Simulation summary

At the hybrid DFT (HSE06) level, TiAuIn (space group F-43m) shows a calculated least direct gap of 1.16 eV.

At the hybrid DFT (HSE06) level, monoclinic CsKCN2 (space group Cm, #8) shows a calculated least direct gap of 4.00 eV and a calculated band gap with spin-orbit coupling of 3.97 eV.

According to hybrid DFT (HSE06), orthorhombic CuSi2P3 (space group Imm2, #44) has a calculated least direct gap of 0.27 eV, a calculated band gap with spin-orbit coupling of 0.27 eV and a calculated least direct gap with spin-orbit coupling of 0.27 eV.

According to r2SCAN+rVV10, monoclinic C16H14O2 (space group P21, #4) has a calculated least direct gap of 3.11 eV.

Experiment gives SnS2 (P-3m1) a smallest direct gap of 2.88 eV (CdI2 type, single crystal, forbidden direct transitions, optical absorption) and a density of 4.5 g/cm³ (hexagonal). At the HSE06+D3 level, 1T-SnS2 shows a calculated least direct gap of 2.84 eV, a density of 4.65 g/cm³ and an energy above competing phases of -81 meV/atom.

According to hybrid DFT (HSE06), tetragonal Ba2SrTa2O5N2 (space group I4/mmm, #139) has a calculated least direct gap of 2.78 eV and a calculated band gap with spin-orbit coupling of 2.19 eV.

According to PBE0, trigonal CaI2 (space group P-3m1, #164) (on the r2SCAN+rVV10 structure) has a calculated least direct gap of 5.88 eV.

At the hybrid DFT (HSE06) level, monoclinic Li4Fe3TeO12 (space group P2, #3) shows a calculated least direct gap of 1.64 eV and a calculated band gap with spin-orbit coupling of 1.61 eV.

At the hybrid DFT (HSE06) level, AgNpCl6 (space group C2/m) shows a calculated least direct gap of 0.58 eV.

According to hybrid DFT (HSE06), orthorhombic K8Bi2Te (space group Immm, #71) has a calculated least direct gap of 0.79 eV, a calculated band gap with spin-orbit coupling of 0.36 eV and a calculated least direct gap with spin-orbit coupling of 0.43 eV.

Experimentally, Bi2GeTe4 (R-3m) has a band gap of 0.2 eV (0 K) and a band gap of 0.18 eV. According to hybrid DFT (HSE06), Bi2GeTe4 (space group R-3m) has a calculated least direct gap of 1.03 eV and a calculated band gap with spin-orbit coupling of 0.00 eV.

According to hybrid DFT (HSE06), Rb2Pb2Pt2O7 (space group P-1) has a calculated least direct gap of 2.76 eV, a density of 8.12 g/cm³ and an energy above competing phases of -1 meV/atom.

At the hybrid DFT (HSE06) level, orthorhombic Rb2WO2F4 (space group Ama2, #40) shows a calculated least direct gap of 5.86 eV and a calculated band gap with spin-orbit coupling of 5.74 eV.

According to hybrid DFT (HSE06), trigonal SrMg5Bi4 (space group P-3m1, #164) has a calculated least direct gap of 0.67 eV and a calculated band gap with spin-orbit coupling of 0.00 eV.

According to DFT (r2SCAN), rhombohedral Li4SrAs2 (space group R-3m, #166) has a calculated least direct gap of 1.97 eV.

Measurements on CuCl (F-43m) find a band gap of 3.4 eV (4 K) and a band gap of 3.4 eV. At the hybrid DFT (HSE06) level, SC16 CuCl shows a calculated least direct gap of 2.18 eV and a calculated band gap with spin-orbit coupling of 2.12 eV.